DFT results

Q: What does r2SCAN give for La3Bi5O12 (I-43m)?
A: The highest electromechanical coupling k² in the thickness-shear mode is 0.0 %, the largest effective e_31 of a substrate-clamped film is 0.04 C m⁻² and the highest piezoelectric harvester figure of merit is 0.01 GPa.

Q: What does HSE06 give for Si on As's site next to a vacancy of As in cubic BAs (F-43m) (remark: Si_As–v_As(-1) can rearrange into a lower defect; v_As(0) can rearrange into a lower defect)?
A: The pairing energy (positive if bound) for Si_As^{-1} + Va_As^{0} → (Si_As–Va_As)^{-1} is 0.17 eV.

Q: What does r2SCAN+rVV10 give for C18H20N2Se2 (P-1)?
A: The pressure coefficient of the band gap dE_g/dP is -182 meV/GPa, the calculated bandgap volume deformation potential α_V is 1.99 eV, the calculated logarithmic volume derivative of the minimum direct bandgap is 2.02 eV and the bulk modulus B is 11.0 GPa.

Q: What does r2SCAN+rVV10 give for an orthorhombic GeS(001)/cubic Si(100) junction?
A: The work of separation per unit area is 0.98 J m⁻², the minimum interfacial distance is 2.14 Å and the interface dipole is -0.08 eV.

Q: What does r2SCAN give for ordered MgS0.6Se0.4 (Cm) (-2.4% biaxial strain in the (001) plane)?
A: The cell length a is 13.23 Å, the cell parameter along the b axis is 3.986 Å, the c lattice constant is 10.06 Å, the crystallographic density D_x is 2.648 g/cm^3, the average nearest-neighbor distance is 2.458 Å and the shortest Mg nearest-neighbour distance is 2.429 Å.

Q: What does r2SCAN give for Ba2As6O11 (P1)?
A: The calculated E_gap is 3.69 eV.

Q: What does PBEsol give for La3B2C2N2 (C2/m) (+0.5% biaxial strain in the (100) plane)?
A: The calculated E_gap is 0.00 eV.

Q: What does r2SCAN give for Y4PdSe3 (Cmmm)?
A: The real part of the dielectric function at 633 nm is 2.8 and the Im(ε) at 633 nm is 7.0.

Q: What does r2SCAN give for SrVCoAs2 (I-4m2)?
A: The unscreened free-electron (Drude) plasma energy is 2.12 eV, the minimum unscreened plasma energy over polarizations is 0.99 eV, the position of the lowest plasmon resonance is 15.39 eV, the percentage of solar radiation absorbed by an opaque slab is 62 %, the VLT (10 nm film) is 38 % and the width of the hyperbolic region is 0.00 eV.

Task: estimate the r2SCAN result for Ni2RhSe4 (Imma).
Answer: volume per atom 18.2 Å^3/atom

Q: What does r2SCAN give for SrTaGe3 (P63/mmc)?
A: The volume-specific absorption cross-section σ_abs/V of a small sphere in H₂O (400–700 nm) is 13 μm²/μm³ and the volume-specific absorption cross-section σ_abs/V of a small sphere in H₂O (700–1350 nm) is 4.4 μm²/μm³.

When K2Cu2TiS4 (P42/mcm) is measured, the band gap is 2.04 eV (optical absorption).
Task: estimate the HSE06 result for K2Cu2TiS4 (P42/mcm).
Answer: calculated E_gap 2.62 eV

Q: What does r2SCAN give for Pd2NiAl (I4/mmm)?
A: The net magnetic moment μ is 0.00 μB/atom.

Task: estimate the r2SCAN result for BaSrAu2Ga2 (P-3m1).
Answer: C11 86.6 GPa, C12 56.2 GPa, C13 38.5 GPa, C33 47.8 GPa, C44 17.3 GPa and C14 0.6 GPa

Task: estimate the r2SCAN+rVV10 with HSE06 band edges result for F-43m BeTe(110) on Fd-3m Si(110).
Answer: VBO (BeTe relative to Si) -0.33 eV and CBO (BeTe relative to Si) 0.94 eV

In the lab, BP (F-43m) shows a formation enthalpy of -115.5 kJ/mol, or -0.5984 eV/atom (298 K, fluorine combustion calorimetry).
Q: What does HSE06+D3 give for zincblende BP?
A: The enthalpy of formation is -0.54 eV per atom.

Task: estimate the r2SCAN result for Ca2SiS4 (Fddd).
Answer: pressure coefficient of the band gap dE_g/dP -16.6 meV/GPa, calculated bandgap volume deformation potential α_V 0.84 eV, calculated logarithmic volume derivative of the minimum direct bandgap 0.93 eV and bulk modulus B 50.5 GPa

Q: What does r2SCAN give for La3Cu2Al3 (Cmcm)?
A: The La 5d PDOS at E_F (states/eV/La atom) is 0.80, the La 4f PDOS at E_F (states/eV/La atom) is 0.086, the Cu 3d PDOS at E_F (states/eV/Cu atom) is 0.12 and the Al 3p PDOS at E_F (states/eV/Al atom) is 0.51.

Task: estimate the r2SCAN with HSE06 band edges result for Ba vacancy in 2H-BaNiO3 (P63/mmc).
Answer: (+2/−2) CTL above the VBM 0.73 eV and (+2/−2) CTL below the CBM 2.52 eV

Q: What does r2SCAN give for the (11-23) surface of NaF3 (R-3m) (remark: perhaps lowered by a distortion)?
A: The surface formation energy is 0.22 J m⁻².

Experimentally, CaMg(CO3)2 (R-3) has a = 4.808, c = 16.01 Å (dolomite, hexagonal axes).
Task: estimate the rev-vdW-DF2 result for dolomite CaMg(CO3)2 (R-3).
Answer: cell length a 4.830 Å and c lattice constant 15.924 Å

Q: What does r2SCAN give for YCu11Al (C2/m)?
A: The Y 4d PDOS at E_F (states/eV/Y atom) is 0.74, the Cu 3d PDOS at E_F (states/eV/Cu atom) is 0.10 and the Al 3p PDOS at E_F (states/eV/Al atom) is 0.57.

Q: What does r2SCAN give for the (100) face of Mg13Co (C2/m) (Mg termination above 2 Mg)?
A: The work function is 3.78 eV.

Task: estimate the r2SCAN+rVV10 result for Ba6PdS5 (C2/m) (at 300 K).
Answer: lattice thermal conductivity along the a axis within a single 100 nm grain 2.3 W/(m K), lattice thermal conductivity along the b axis within a single 100 nm grain 2.1 W/(m K) and intragranular κ_lat along the c axis (grain size 100 nm) 2.4 W/(m K)

Task: estimate the r2SCAN+rVV10 result for KTlAg2Br6 (R3).
Answer: potassium electric field gradient (V_zz) 0.58 ×10²¹ V/m², EFG asymmetry parameter η at the K site 0.00, magnitude of C_Q(K) 0.842 MHz, highest zero-field quadrupole resonance frequency of the K nuclei 0.421 MHz, thallium electric field gradient (V_zz) -0.148 ×10²¹ V/m² and EFG asymmetry parameter η at the Tl site 0.00

Task: estimate the r2SCAN+DMFT at 600 K with a fixed double counting result for NiPd6Hg5 (P4/mmm) (double counting: fixed, bands: r2scan, kelvin: 600).
Answer: smaller of the magnetic-ion shares of the valence and conduction band edge states in DMFT, taken as 0 when no gap exists or a wide band sets it 0.00 %

Task: estimate the rVV10 result for C4H6N4O3S2 (P-1) (remark: doubtful).
Answer: m_h* (harmonic average over directions) 5.555 m_e

Task: estimate the r2SCAN result for YbAc2Mg (Fm-3m).
Answer: average net Bader charge per Yb atom -0.22 e, average net Bader charge per Ac atom 0.39 e and average net Bader charge per Mg atom -0.56 e

Q: What does r2SCAN+rVV10 give for RbLi2InBr6 (R-3)?
A: The magnitude of C_Q(Li) is 0.0054 MHz, the highest zero-field quadrupole resonance frequency of the Li nuclei is 0.0027 MHz, the indium electric field gradient (V_zz) is 0.31 ×10²¹ V/m², the EFG asymmetry parameter η at the In site is 0.00, the magnitude of C_Q(In) is 5.78 MHz and the highest zero-field quadrupole resonance frequency of the In nuclei is 0.964 MHz.

Task: estimate the r2SCAN result for SrCaAg2Zn2 (P-3m1).
Answer: bulk modulus B_0 45 GPa

Q: What does r2SCAN give for Li4Ca3Si2N6 (C2/m)?
A: The F_vib including zero-point energy at 50 K is 80 meV per atom, the F_vib including zero-point energy at 100 K is 80 meV per atom, the F_vib including zero-point energy at 200 K is 74 meV per atom, the F_vib including zero-point energy at 298 K is 61 meV per atom, the F_vib including zero-point energy at 600 K is -9 meV per atom and the F_vib including zero-point energy at 1000 K is -157 meV per atom.

Task: estimate the r2SCAN+SOC result for CaGaGe (P63/mmc) (remark: The undoped crystal's own electrons and holes change the coefficient by 10 μV/K or more up to 10²¹ per cm³ at 300 K, up to 10²¹ at 600 K and up to 10²¹ at 900 K, and the second set's often at heavier doping and lower temperature too. Those values, of which some even have their sign reversed, hang on the overlap, and on giving electrons and holes the same relaxation time. r2SCAN can close a real gap. HSE06 gives these bands no gap).
Answer: ratio of a-axis electrical conductivity to relaxation time at 300 K without doping 70 ×10¹⁸ per Ω m s, ratio of a-axis electrical conductivity to relaxation time at 600 K without doping 73 ×10¹⁸ per Ω m s, ratio of a-axis electrical conductivity to relaxation time at 900 K without doping 77 ×10¹⁸ per Ω m s, intrinsic c-axis conductivity per unit relaxation time (σ_c/τ) at T = 300 K 180 ×10¹⁸ per Ω m s, intrinsic c-axis conductivity per unit relaxation time (σ_c/τ) at T = 600 K 170 ×10¹⁸ per Ω m s and intrinsic c-axis conductivity per unit relaxation time (σ_c/τ) at T = 900 K 170 ×10¹⁸ per Ω m s